First-principles data

Q: What does PBEsol give for IrO2 in P42/mnm (9 GPa)?
A: The minimum optical phonon frequency ω_min at the Γ point (imaginary modes negative) is 150.6 1/cm, the mean coefficient of linear thermal expansion at T = 300 K is 1.867 ppm/K, the overall Grueneisen parameter (T = 300 K) is 0.681, the CP(T = 300 K) is 51.33 J/(mol K) and the entropy S at T = 298.15 K is 48.36 J/(mol K).
As measured, IrO2 (P42/mnm) at ambient pressure has a linear thermal expansion coefficient of 3.8 10⁻⁶/K (in the basal plane, 300 K) and a heat capacity of 57.3 J/(mol K) (298 K). As measured, IrO2 (tetragonal, P42/mnm) at ambient pressure has a standard entropy of 51 J/(mol K) (298 K).

Task: estimate the PET-OMAD-S (machine-learned potential) result for W2Al3 in I4/mmm.
Answer: minimum optical phonon frequency ω_min at the Γ point (imaginary modes negative) 110.6 1/cm, mean coefficient of linear thermal expansion at T = 300 K 7.716 ppm/K, overall Grueneisen parameter (T = 300 K) 1.501, CP(T = 300 K) 113.05 J/(mol K) and entropy S at T = 298.15 K 136.40 J/(mol K)

Q: What does PET-OMAD-S (machine-learned potential) give for GaAlSb2 in I-42d?
A: The minimum optical phonon frequency ω_min at the Γ point (imaginary modes negative) is 59.57 1/cm, the mean coefficient of linear thermal expansion at T = 300 K is 5.615 ppm/K, the overall Grueneisen parameter (T = 300 K) is 0.606, the CP(T = 300 K) is 93.48 J/(mol K) and the entropy S at T = 298.15 K is 144.64 J/(mol K).

Q: What does PBEsol give for Ni3O2 in R-3m?
A: The minimum optical phonon frequency ω_min at the Γ point (imaginary modes negative) is 178.4 1/cm, the mean coefficient of linear thermal expansion at T = 300 K is 9.035 ppm/K, the overall Grueneisen parameter (T = 300 K) is 0.872, the CP(T = 300 K) is 102.35 J/(mol K) and the entropy S at T = 298.15 K is 123.85 J/(mol K).

Task: estimate the PBEsol result for Ga2PBi in I-42d.
Answer: minimum optical phonon frequency ω_min at the Γ point (imaginary modes negative) 45.90 1/cm, mean coefficient of linear thermal expansion at T = 300 K 5.760 ppm/K, overall Grueneisen parameter (T = 300 K) 0.665, CP(T = 300 K) 92.88 J/(mol K) and entropy S at T = 298.15 K 144.08 J/(mol K)

Task: estimate the PBEsol result for hcp Ru in P63/mmc (6 GPa).
Answer: minimum optical phonon frequency ω_min at the Γ point (imaginary modes negative) 201.1 1/cm, mean coefficient of linear thermal expansion at T = 300 K 5.290 ppm/K, linear thermal expansivity normal to the c-axis at 300 K 4.750 ppm/K, linear thermal expansion coefficient parallel to the c axis at 300 K 6.370 ppm/K, overall Grueneisen parameter (T = 300 K) 2.032 and CP(T = 300 K) 23.59 J/(mol K)
In experiments on Ru (P63/mmc) at ambient pressure, the heat capacity is 24.2 J/(mol K) (298 K). In experiments on Ru (hcp, P63/mmc) at ambient pressure, the linear thermal expansion coefficient is 6.4 10⁻⁶/K and the linear thermal expansion coefficient is 6.7 10⁻⁶/K (in the basal plane, 300 K). In experiments on Ru (hexagonal, P63/mmc) at ambient pressure, the linear thermal expansion coefficient is 8.8 10⁻⁶/K (along c, 323 K).

Q: What does PET-OMAD-S (machine-learned potential) give for LaRh2Si2 in I4/mmm?
A: The minimum optical phonon frequency ω_min at the Γ point (imaginary modes negative) is 118.0 1/cm, the mean coefficient of linear thermal expansion at T = 300 K is 5.081 ppm/K, the overall Grueneisen parameter (T = 300 K) is 0.897, the CP(T = 300 K) is 113.60 J/(mol K) and the entropy S at T = 298.15 K is 145.55 J/(mol K).

Q: What does PBEsol give for K2Pt in Fm-3m?
A: The minimum optical phonon frequency ω_min at the Γ point (imaginary modes negative) is 93.15 1/cm, the mean coefficient of linear thermal expansion at T = 300 K is 27.93 ppm/K, the overall Grueneisen parameter (T = 300 K) is 1.211, the CP(T = 300 K) is 75.87 J/(mol K) and the entropy S at T = 298.15 K is 149.67 J/(mol K).

Q: What does PET-OMAD-S (machine-learned potential) give for KInSe2 in I4/mcm?
A: The minimum optical phonon frequency ω_min at the Γ point (imaginary modes negative) is 62.32 1/cm, the mean coefficient of linear thermal expansion at T = 300 K is 35.91 ppm/K, the linear thermal expansivity normal to the c-axis at 300 K is 51.82 ppm/K, the linear thermal expansion coefficient parallel to the c axis at 300 K is 4.089 ppm/K, the overall Grueneisen parameter (T = 300 K) is 1.538 and the CP(T = 300 K) is 101.48 J/(mol K).

Q: What does PET-OMAD-S (machine-learned potential) give for pyrite-type NiAs2 in Pa-3?
A: The minimum optical phonon frequency ω_min at the Γ point (imaginary modes negative) is 95.37 1/cm, the mean coefficient of linear thermal expansion at T = 300 K is 8.769 ppm/K, the overall Grueneisen parameter (T = 300 K) is 1.308, the CP(T = 300 K) is 70.05 J/(mol K) and the entropy S at T = 298.15 K is 89.22 J/(mol K).

Q: What does PBEsol give for TaIrRh2 in P4/mmm?
A: The minimum optical phonon frequency ω_min at the Γ point (imaginary modes negative) is 124.5 1/cm, the mean coefficient of linear thermal expansion at T = 300 K is 6.595 ppm/K, the overall Grueneisen parameter (T = 300 K) is 2.253, the CP(T = 300 K) is 97.12 J/(mol K) and the entropy S at T = 298.15 K is 130.40 J/(mol K).

Task: estimate the PET-OMAD-S (machine-learned potential) result for antifluorite Li2Se in Fm-3m.
Answer: minimum optical phonon frequency ω_min at the Γ point (imaginary modes negative) 280.1 1/cm, mean coefficient of linear thermal expansion at T = 300 K 25.56 ppm/K, overall Grueneisen parameter (T = 300 K) 1.262, CP(T = 300 K) 67.38 J/(mol K) and entropy S at T = 298.15 K 76.95 J/(mol K)
When Li2Se (Fm-3m) is measured, the heat capacity is 71.47 J/(mol K) (298.15 K) and the standard entropy is 71.2 J/(mol K) (298 K).

Q: What does PET-OMAD-S (machine-learned potential) give for FeSi-type PdAl?
A: The minimum optical phonon frequency ω_min at the Γ point (imaginary modes negative) is 127.0 1/cm, the mean coefficient of linear thermal expansion at T = 300 K is 12.05 ppm/K, the overall Grueneisen parameter (T = 300 K) is 2.049, the CP(T = 300 K) is 46.62 J/(mol K) and the entropy S at T = 298.15 K is 57.70 J/(mol K).

Q: What does PBEsol give for Sc2AlN3 in I4/mmm?
A: The minimum optical phonon frequency ω_min at the Γ point (imaginary modes negative) is 133.6 1/cm, the mean coefficient of linear thermal expansion at T = 300 K is 10.53 ppm/K, the linear thermal expansivity normal to the c-axis at 300 K is 13.70 ppm/K, the linear thermal expansion coefficient parallel to the c axis at 300 K is 4.178 ppm/K, the overall Grueneisen parameter (T = 300 K) is 2.310 and the CP(T = 300 K) is 113.94 J/(mol K).

Q: What does PBEsol give for rutile SnO2 (rutile-type starting structure)?
A: The minimum optical phonon frequency ω_min at the Γ point (imaginary modes negative) is 103.0 1/cm, the mean coefficient of linear thermal expansion at T = 300 K is 3.447 ppm/K, the linear thermal expansivity normal to the c-axis at 300 K is 3.158 ppm/K, the linear thermal expansion coefficient parallel to the c axis at 300 K is 4.024 ppm/K, the overall Grueneisen parameter (T = 300 K) is 0.753 and the CP(T = 300 K) is 56.61 J/(mol K).
As measured, SnO2 (P42/mnm) has a linear thermal expansion coefficient of 3.4 10⁻⁶/K (298 K), a linear thermal expansion coefficient of 4 10⁻⁶/K (in the basal plane, 295 K), a linear thermal expansion coefficient of 3.7 10⁻⁶/K (rutile, along c), a Grüneisen parameter of 0.88 and a heat capacity of 52.59 J/(mol K) (298.15 K, evaluated compilation).

Task: estimate the PET-OMAD-S (machine-learned potential) result for TaRuN in P4/nmm.
Answer: minimum optical phonon frequency ω_min at the Γ point (imaginary modes negative) 61.86 1/cm, mean coefficient of linear thermal expansion at T = 300 K 5.618 ppm/K, overall Grueneisen parameter (T = 300 K) 1.735, CP(T = 300 K) 62.07 J/(mol K) and entropy S at T = 298.15 K 75.33 J/(mol K)

Q: What does PBEsol give for 3R-CuAlO2?
A: The minimum optical phonon frequency ω_min at the Γ point (imaginary modes negative) is 154.8 1/cm, the mean coefficient of linear thermal expansion at T = 300 K is 6.582 ppm/K, the linear thermal expansivity normal to the c-axis at 300 K is 9.093 ppm/K, the linear thermal expansion coefficient parallel to the c axis at 300 K is 1.562 ppm/K, the overall Grueneisen parameter (T = 300 K) is 1.157 and the CP(T = 300 K) is 71.36 J/(mol K).
Measurements on it find a linear thermal expansion coefficient of 4.1 10⁻⁶/K (delafossite, along c) and a linear thermal expansion coefficient of 4.1 10⁻⁶/K (delafossite, along c, 298 to 1273 K).

Q: What does PET-OMAD-S (machine-learned potential) give for 2H-ZnS (7.5 GPa)?
A: The minimum optical phonon frequency ω_min at the Γ point (imaginary modes negative) is 59.77 1/cm, the mean coefficient of linear thermal expansion at T = 300 K is 3.160 ppm/K, the linear thermal expansivity normal to the c-axis at 300 K is 1.008 ppm/K, the linear thermal expansion coefficient parallel to the c axis at 300 K is 7.466 ppm/K, the overall Grueneisen parameter (T = 300 K) is 0.503 and the CP(T = 300 K) is 43.88 J/(mol K).
When ZnS (phase not stated) at ambient pressure is measured, the Grüneisen parameter is 0.63 (298 K) and the heat capacity is 45.2 J/(mol K) (298 K). When ZnS (wurtzite 2H, P63mc) at ambient pressure is measured, the linear thermal expansion coefficient is 6.2 10⁻⁶/K (298 K, average coefficient).

Q: What does PBEsol give for pyrite-type OsS2?
A: The minimum optical phonon frequency ω_min at the Γ point (imaginary modes negative) is 142.2 1/cm, the mean coefficient of linear thermal expansion at T = 300 K is 5.388 ppm/K, the overall Grueneisen parameter (T = 300 K) is 1.532, the CP(T = 300 K) is 62.55 J/(mol K) and the entropy S at T = 298.15 K is 60.30 J/(mol K).
When OsS2 (Pa-3) is measured, the heat capacity is 14.861 cal/(mol K) (298 K) and the standard entropy is 13 cal/(mol K) (298 K).

Q: What does PBEsol give for ordered In0.25Ga0.5Al0.25As in P-42m?
A: The minimum optical phonon frequency ω_min at the Γ point (imaginary modes negative) is 57.60 1/cm, the mean coefficient of linear thermal expansion at T = 300 K is 5.026 ppm/K, the overall Grueneisen parameter (T = 300 K) is 0.622, the CP(T = 300 K) is 46.38 J/(mol K) and the entropy S at T = 298.15 K is 67.06 J/(mol K).

Task: estimate the PBEsol result for RbLaS2 in R-3m.
Answer: minimum optical phonon frequency ω_min at the Γ point (imaginary modes negative) 68.97 1/cm, mean coefficient of linear thermal expansion at T = 300 K 14.80 ppm/K, linear thermal expansivity normal to the c-axis at 300 K 10.63 ppm/K, linear thermal expansion coefficient parallel to the c axis at 300 K 23.14 ppm/K, overall Grueneisen parameter (T = 300 K) 1.347 and CP(T = 300 K) 96.96 J/(mol K)

Q: What does PBEsol give for ZrPd2Si2 in I4/mmm?
A: The minimum optical phonon frequency ω_min at the Γ point (imaginary modes negative) is 77.57 1/cm, the mean coefficient of linear thermal expansion at T = 300 K is 9.337 ppm/K, the overall Grueneisen parameter (T = 300 K) is 2.013, the CP(T = 300 K) is 115.85 J/(mol K) and the entropy S at T = 298.15 K is 150.25 J/(mol K).

Task: estimate the PET-OMAD-S (machine-learned potential) result for cubic RbZnF3.
Answer: minimum optical phonon frequency ω_min at the Γ point (imaginary modes negative) 115.6 1/cm, mean coefficient of linear thermal expansion at T = 300 K 19.20 ppm/K, overall Grueneisen parameter (T = 300 K) 1.640, CP(T = 300 K) 117.20 J/(mol K) and entropy S at T = 298.15 K 150.90 J/(mol K)

Q: What does PBEsol give for LuBi2O4Cl in P4/mmm?
A: The minimum optical phonon frequency ω_min at the Γ point (imaginary modes negative) is 57.38 1/cm, the mean coefficient of linear thermal expansion at T = 300 K is 14.57 ppm/K, the overall Grueneisen parameter (T = 300 K) is 1.428, the CP(T = 300 K) is 173.60 J/(mol K) and the entropy S at T = 298.15 K is 219.92 J/(mol K).

Q: What does PBEsol give for RuCoAl2 in P4/mmm?
A: The minimum optical phonon frequency ω_min at the Γ point (imaginary modes negative) is 183.1 1/cm, the mean coefficient of linear thermal expansion at T = 300 K is 8.524 ppm/K, the overall Grueneisen parameter (T = 300 K) is 1.732, the CP(T = 300 K) is 90.08 J/(mol K) and the entropy S at T = 298.15 K is 93.68 J/(mol K).

Q: What does PBEsol give for HfAu2In in Fm-3m?
A: The minimum optical phonon frequency ω_min at the Γ point (imaginary modes negative) is 86.09 1/cm, the mean coefficient of linear thermal expansion at T = 300 K is 12.58 ppm/K, the overall Grueneisen parameter (T = 300 K) is 2.556, the CP(T = 300 K) is 101.68 J/(mol K) and the entropy S at T = 298.15 K is 196.32 J/(mol K).

Task: estimate the PBEsol result for TaNi2Ga in Fm-3m.
Answer: minimum optical phonon frequency ω_min at the Γ point (imaginary modes negative) 139.6 1/cm, mean coefficient of linear thermal expansion at T = 300 K 11.20 ppm/K, overall Grueneisen parameter (T = 300 K) 2.309, CP(T = 300 K) 99.00 J/(mol K) and entropy S at T = 298.15 K 147.96 J/(mol K)

Task: estimate the PBEsol result for VAlB in Cmcm.
Answer: minimum optical phonon frequency ω_min at the Γ point (imaginary modes negative) 227.4 1/cm, mean coefficient of linear thermal expansion at T = 300 K 7.593 ppm/K, overall Grueneisen parameter (T = 300 K) 1.430, CP(T = 300 K) 56.61 J/(mol K) and entropy S at T = 298.15 K 46.65 J/(mol K)

Task: estimate the PBEsol result for CaAuAs in F-43m.
Answer: minimum optical phonon frequency ω_min at the Γ point (imaginary modes negative) 97.16 1/cm, mean coefficient of linear thermal expansion at T = 300 K 19.43 ppm/K, overall Grueneisen parameter (T = 300 K) 2.327, CP(T = 300 K) 74.88 J/(mol K) and entropy S at T = 298.15 K 127.11 J/(mol K)

Task: estimate the PET-OMAD-S (machine-learned potential) result for MoTaW2 in P4/mmm.
Answer: minimum optical phonon frequency ω_min at the Γ point (imaginary modes negative) 141.9 1/cm, mean coefficient of linear thermal expansion at T = 300 K 5.203 ppm/K, linear thermal expansivity normal to the c-axis at 300 K 4.799 ppm/K, linear thermal expansion coefficient parallel to the c axis at 300 K 6.011 ppm/K, overall Grueneisen parameter (T = 300 K) 1.641 and CP(T = 300 K) 95.36 J/(mol K)

Q: What does PET-OMAD-S (machine-learned potential) give for NbTiMo2 in Cmmm?
A: The minimum optical phonon frequency ω_min at the Γ point (imaginary modes negative) is 96.64 1/cm, the mean coefficient of linear thermal expansion at T = 300 K is 6.836 ppm/K, the overall Grueneisen parameter (T = 300 K) is 1.547, the CP(T = 300 K) is 94.32 J/(mol K) and the entropy S at T = 298.15 K is 121.92 J/(mol K).

Task: estimate the PBEsol result for OsSe2 in Pa-3.
Answer: minimum optical phonon frequency ω_min at the Γ point (imaginary modes negative) 120.8 1/cm, mean coefficient of linear thermal expansion at T = 300 K 6.212 ppm/K, overall Grueneisen parameter (T = 300 K) 1.550, CP(T = 300 K) 69.72 J/(mol K) and entropy S at T = 298.15 K 84.51 J/(mol K)